Computed values

| Compound | Symmetry | System | Theory | Remark | Result | measured |
|---|---|---|---|---|---|---|
| CuSeO$_4$ | P$\bar{1}$ | - | HSE06 | - | sizes of the largest moments within atomic spheres (Cu) 0.77 μB | CuSeO4 (Pnma): ordered moment = 0.9 μB (for Cu, give or take 0.1, at 7.2 K, by neutron diffraction, on a powder) |
| RbVF4 | Cmmm | - | HSE06 | - | sizes of the largest moments within atomic spheres (V) 1.51 μB | - |
| InRb$_4$SbBr$_{12}$ | P4/mmm | - | r2SCAN+rVV10 | - | electron density of states mass 0.43 m_e; effective density of conduction states at 300 K 7.1e+18 per cm³; distance to the next conduction band 2.96 eV; hole mass 1.5 m_e; hole density of states mass 2.4 m_e; effective density of valence states at 300 K 9.5e+19 per cm³ | - |
| Rb$_2$ZnCl$_4$ (001) deposited on SiGe (110) | - | - | r2SCAN+rVV10 with HSE06 band edges | - | valence offset (film less substrate) -4.20 eV; conduction offset (film less substrate) 0.76 eV | - |
| SnGeMoO$_6$ | P4$_2$nm | - | r2SCAN | - | electrons per atom (filled shells, Sn 5s) 0.6; band centre from the valence band top (filled shells, Sn 5s) -8.79 eV; electrons per atom (filled shells, Sn 5p) 0.9; band centre from the valence band top (filled shells, Sn 5p) -6.49 eV; electrons per atom (filled shells, Ge 4s) 0.6; band centre from the valence band top (filled shells, Ge 4s) -9.92 eV | - |
| Ni$_{12}$GeSi$_3$ | P4/mmm | - | r2SCAN | - | resistivity times mean free path along worst axis 29.0 ×10⁻¹⁶ Ω m² | - |
| N-wollastonite (YSiO$_2$N) | C2/c | substitutional P on the Si site (PSi), site 8f at 0.08 0.17 0.63 | DD-RSH-CAM | By its imaginary polar vibration the perfect crystal would distort at 0 K, and these numbers are for the undistorted form | transition level above valence band (+1/-1) 5.50 eV; transition level below conduction band (+1/-1) 1.61 eV | - |
| Ga$_2$In$_4$P$_5$As | Pm | neutral Ga monovacancy (VGa) (next to 4 P), 24-atom cell | PBEsol | doubtful | net spin moment of the cell 0.332 μB; largest spin moment on one atom 0.057 μB | - |
| RhFeSc$_2$ | P4/mmm | - | r2SCAN | - | site moments (Sc) -0.28 μB; site moments (Fe) 2.61 μB; site moments (Rh) 0.06 μB | - |
| GaZn$_2$Sc$_3$ | P$\bar{3}$m1 | -0.8% biaxial strain in the (0001) plane | PET-OMat-S (machine-learned potential) | without LO-TO splitting | top optical phonon 235 cm⁻¹ | - |
| Ga$_5$Mg$_3$ | Cmcm | - | r2SCAN | - | nearest neighbours (Ga–Ga) 2.53 Å; nearest neighbours (Mg–Ga) 2.71 Å | - |
| C17H15ClO3S | P-1 | - | r2SCAN+rVV10 | - | electron density of states mass 7.9 m_e; effective density of conduction states at 300 K 5.6e+20 per cm³; distance to the next conduction band 0.01 eV; hole mass 17 m_e; hole density of states mass 10 m_e; effective density of valence states at 300 K 8.5e+20 per cm³ | - |
| NiCu$_4$Pt$_2$Rh | I4/mmm | - | PBEsol | - | volume 12.5 Å³ per atom | - |
| MnPb$_2$NaBr$_8$ | P2/m | - | r2SCAN+U+rVV10 | - | plasma frequency 1.38 eV; rms Fermi velocity 2.75 ×10⁵ m/s; resistivity times mean free path 75.8 ×10⁻¹⁶ Ω m²; lowest plasma frequency 0.55 eV; highest plasma frequency 2.04 eV; resistivity times mean free path along best axis 37.6 ×10⁻¹⁶ Ω m² | - |
| Sc$_2$NdNa$_3$Te$_6$ | C2/m | Na monovacancy (VNa), site 2a at 0 0 0 | r2SCAN+rVV10 with HSE06 band edges | 4f levels left out | transition level above valence band (0/-1) 0.02 eV; transition level below conduction band (0/-1) 1.49 eV | - |
| YLa$_2$Mg(1 0 0) slab | I$\bar{4}$m2 | 4.9 Å film | vdW-DF-cx | - | work function 1.95 eV | - |
| BaLiSb | P6$_3$/mmc | - | diffusion Monte Carlo on cohesion (with LDA's fixed nodes) | - | cohesive energy by diffusion Monte Carlo 3.20 eV per atom | - |
| PtRh$_3$La$_2$Ge$_4$ | P$\bar{4}$m2 | - | r2SCAN | - | plasma frequency 3.80 eV; rms Fermi velocity 4.51 ×10⁵ m/s; resistivity times mean free path 16.1 ×10⁻¹⁶ Ω m²; lowest plasma frequency 1.84 eV; highest plasma frequency 4.47 eV; resistivity times mean free path along best axis 11.7 ×10⁻¹⁶ Ω m² | - |
| Ga$_2$MnO$_4$ | Fd$\bar{3}$m | - | r2SCAN+U shifted to the HSE06 gap | - | onset of direct absorption at 10 per μm 5.78 eV; direct absorption at 589 nm 0.00 per μm; efficiency of an ideal solar cell 0.5 μm thick by direct absorption 2.2 % | - |
| Nd$_2$Sb | I4/mmm | - | r2SCAN+rVV10 | - | plasma frequency 2.97 eV; rms Fermi velocity 3.47 ×10⁵ m/s; resistivity times mean free path 22.1 ×10⁻¹⁶ Ω m²; lowest plasma frequency 2.03 eV; highest plasma frequency 3.34 eV; resistivity times mean free path along best axis 18.4 ×10⁻¹⁶ Ω m² | - |
| C$_{24}$H$_{16}$CoN$_{10}$Se$_2$ | P$\bar{1}$ | - | r2SCAN+rVV10 | - | energy above hull 270 meV/atom; cohesive energy 5.21 eV/atom; density 1.89 g/cm³ | - |
| TiN (100)/BiO$_2$ (11$\bar{1}$) | - | - | r2SCAN+rVV10 | this method failed a lab check: work of separation | work of separation 2.37 J/m² | - |
| FrP5 | Pmc21 | - | r2SCAN+rVV10 | - | energy above hull 1 meV/atom; density 3.81 g/cm³; formation energy with spin-orbit coupling -0.307 eV/atom | - |
| ScRbO$_2$ | R$\bar{3}$m | - | HSE06 | - | calculated least direct gap 5.32 eV; calculated band gap with spin-orbit coupling 4.91 eV | - |
| InBi$_3$O$_6$ | R$\bar{3}$ | substitutional Pb on the Bi site (PbBi), in the growth that favours it most | r2SCAN with HSE06 band edges | - | formation energy with Fermi level at valence band top (charge -1) 1.75 eV | - |
| HfZrO4 | Pc | F on O's site next to Y on Hf's site, an ordered alloy | HSE06 | the host may rearrange around Y_Hf(+1) | binding energy (positive if they attract) (Fermi level at the host's own trapped hole's level) 0.08 eV | - |
| C$_{10}$H$_{10}$N$_{12}$NiO$_2$ | P2$_1$/c | - | r2SCAN+rVV10 | - | hole mass (along b) 5.6 m_e; hole mass (at 20° from a) 10 m_e | - |
| Hf$_6$CN$_5$ | C2/m | - | r2SCAN | - | bulk modulus 273 GPa | - |
| InHf$_2$N | R$\bar{3}$m | - | r2SCAN | - | volume 16.8 Å³ per atom | - |
| Cu$_2$Au$_8$Mn | C2/m | +0.75% biaxial strain in the (100) plane | HSEsol | - | net moment 0.40 μB per atom | - |
| CuMg14ZnO16 | Pmmm | - | r2SCAN+U | - | volume 9.3 Å³ per atom | - |
| CdHgTe$_2$ | P3m1 | - | r2SCAN+rVV10 | - | energy above hull 9 meV/atom; cohesive energy 2.10 eV/atom; density 6.80 g/cm³; formation energy with spin-orbit coupling -0.334 eV/atom | - |